DFT results

B4AsPSb2 in R3m, 2 + 2 superlattice / revPBE (remark: doubtful: it includes the strain energy of another functional's geometry) / enthalpy of formation 0.2 eV atom⁻¹
thenardite-type Cd₂SiO₄ / a fit to the RPA's screening (on r²SCAN's bands) / inverse range of the dielectric screening 1.42 Å⁻¹
D019 Ti₃Al / DFT-PBEsol (remark: doubtful: the k-mesh, or the interpolation on it, may be too coarse) / orientation-averaged linear thermal expansion coefficient α_L(300 K) 7.983 ×10⁻⁶ K⁻¹ / in-plane (⊥ c) coefficient of linear thermal expansion at 300 K 7.929 ×10⁻⁶ K⁻¹ / linear thermal expansion coefficient parallel to the c axis at 300 K 8.092 ×10⁻⁶ K⁻¹ / Grüneisen parameter at 300 K 1.256 [lab value: linear thermal expansion coefficient = 12 10⁻⁶/K (D0_19), linear thermal expansion coefficient = 12 10⁻⁶/K (296 to 1273 K)]
TaNb₂Te₄ in P2₁/m / r²SCAN+rVV10, from the Fermi surface / average Drude plasma frequency 1.74 eV
CsPdInF6 in F-43m / DFT (r2SCAN) / calculated direct gap E_g^dir 1.94 eV
Na₂Tl₂P₂S₆ in C2/m / r²SCAN+rVV10 / volume 25 Å³/atom
Ca₂EuWO₆ in R3 / DFT (r2SCAN) / highest magnetic moment on any atom 6.59 μ_B / saturation magnetisation μ_0M_s 0.61 T / E(lowest non-FM order) − E(FM) 3 meV per magnetic atom
TiTa₂C₃ in I4/mmm / DFT-PBEsol / room-temperature resistivity 15 uOhm cm
RbAg₃Se₂ in C2/m / DFT (r2SCAN) / volume 25 Å³/atom [lab value: volume = 24.75 Å³/atom (diffraction)]
CdTe / DD-r²SCANH with spin-orbit coupling / calculated E_g 1.6 eV [lab value: band gap = 1.45 eV (cubic)]
HfZr2C3 in I4/mmm, on the lattice of HfTa2C3 / DFT (LDA) / calculated E_g 0.0 eV
PbZnS₂ in P4̄m2, lattice fixed to that of CdZnS₂ / RPBE / calculated minimum direct energy gap 1.802 eV